Simulation summary

[r²SCAN+U fit to orders] Ti₃Fe₃Mn₂O₁₂ (space group P1, #1), transition: Curie: Curie-Weiss temperature by the fit to orders = -353 K
[PBEsol] Li₂BrCl (space group P4/mmm, #123): bulk modulus = 32 GPa
[r2SCAN] TiSnSb (space group Fddd): shear modulus = 33 GPa, Young's modulus = 89 GPa
[PBEsol] InB2P2As (space group P3m1): elastic constant C33 = 242.1 GPa, elastic constant C44 = 27.53 GPa, Poisson's ratio (Hill average) = 0.308, Vickers hardness (empirical estimate) = 6.299 GPa, longitudinal speed of sound in a polycrystal = 5.665 km/s, transverse speed of sound in a polycrystal = 2.981 km/s
[Boltzmann equation in PET-MAD, on a structure that the potential relaxed and DFT didn't] HfCaAs₂ (space group R3̄m, #166), temperature: 300, grain: 50: mean lattice thermal conductivity at 300 K by the Boltzmann equation in a learned potential = 5.19 W/(m K), lattice thermal conductivity in its best direction at 300 K by the Boltzmann equation in a learned potential = 5.37 W/(m K), lattice thermal conductivity in its worst direction at 300 K by the Boltzmann equation in a learned potential = 4.83 W/(m K), ratio of the best direction's lattice thermal conductivity to the worst's at 300 K by the Boltzmann equation in a learned potential = 1.11, mean lattice thermal conductivity with one isotope of each element at 300 K by the Boltzmann equation in a learned potential = 5.24 W/(m K), mean width of the phonons, as a share of their frequency, at 300 K by the Boltzmann equation in a learned potential = 0.9 %
[LDA] α-tungsten, (001) in-plane biaxial strain of -3%: resistivity times mean free path, ρλ (in the basal plane) = 6.623 10⁻¹⁶ Ω m², resistivity times mean free path, ρλ (along c) = 6.838 10⁻¹⁶ Ω m²
[GW (G₀W₀@r²SCAN)] elpasolite AlLiK₂F₆, start: r²SCAN: calculated band gap = 13.0 eV
[r²SCAN+rVV10] thallium pyrovanadate (Tl₄V₂O₇) (space group R3̄m, #166): net moment = 0.0 μB per atom
[r2SCAN] RuY₂ (space group Pnma, #62): density = 6.41 g/cm³, energy above competing phases = 46 meV/atom, cohesive energy = 5.13 eV/atom, states at Fermi level = 0.39 per eV per atom
[PBEsol] Sn₃Si₅ (space group P4̄m2, #115) (remark: without LO-TO splitting): top optical phonon = 424 cm⁻¹
[PBEsol+DMFT at 600 K with a fixed double counting] Mn₃Ta₃C (space group I4₁md, #109), double counting: fixed, kelvin: 600: magnetic ions' share of the states at the poorer edge of the gap by DMFT, taken as 0 if there is no gap or a wide band sets it = 0.0 %
[revPBE] RuCoAl2 (space group I4/mmm): volume = 13 Å³ per atom
[r2SCAN] Al₂SiO₂N₂ (space group P2₁/m, #11): density = 3.05 g/cm³, cohesive energy = 6.12 eV/atom [measured: Al2SiO2N2 (phase not stated): density = 3.1 g/cm³]
[PBE] Ca₂LiF₅ (space group C2/c, #15): energy of formation = -3.6 eV per atom
[r²SCAN+rVV10] Ba₂NF (space group R3̄m, #166): volume = 22 Å³ per atom
[r²SCAN+rVV10] Bi2ZrB2O8 (space group R-3m): volume = 11 Å³ per atom
[r²SCAN, of the electrons alone] BaSrTi2O6 (space group R3m): refractive index = 2.319, birefringence = 0.071 [measured: Ba0.5Sr0.5TiO3 (alloy, Pm-3m): refractive index = 1.97 (film, at 800 nm)]
[r²SCAN+rVV10] lithium thiophosphate (Li₃PS₄) (space group P6₃mc, #186): density = 1.92 g/cm³, energy above competing phases = 26 meV/atom, cohesive energy = 3.64 eV/atom
[r2SCAN] AlLi₂BO₄ (space group I4̄, #82): density = 2.79 g/cm³, energy above competing phases = 43 meV/atom, cohesive energy = 5.74 eV/atom
[PET-OMat-S (machine-learned potential)] Ti2MoCN2 (space group I4mm): volume = 10 Å³ per atom
[PBEsol] PtPdAs₄ (space group P1̄, #2), 1/1 superlattice: mean distance from Pt to its 4 nearest neighbours = 2.425 Å
[PBE] Ba₄Se₃O (space group Pm3̄m, #221): mean electron mass = 0.43 electron masses
[PBEsol] cubic gallium phosphide: shear modulus (Hill average) = 53.17 GPa, Young's modulus (Hill average) = 132.0 GPa, elastic constant C11 = 134.7 GPa, elastic constant C12 = 60.42 GPa, elastic constant C44 = 67.62 GPa, highest zone-centre vibration of the computed cell = 359.3 cm⁻¹ [measured: shear modulus = 55.3 GPa (isotropic average of measured elastic constants), Young's modulus = 139 GPa (polycrystal, 298 K), C11 = 141.2 GPa (zincblende, single crystal, 300 K, n-type, 1-8e16 cm-3), C12 = 62.53 GPa (single crystal, 300 K), C44 = 70.28 GPa (single crystal, 300 K)]
[HSE06@PBE] lanthanum lutetium oxide (LaLuO₃) (space group P3̄m1, #164) (remark: doubtful): calculated band gap = 5.4 eV [measured: LaLuO3 (Pnma): optical gap = 5.6 eV (at an unstated temperature, on a single crystal)]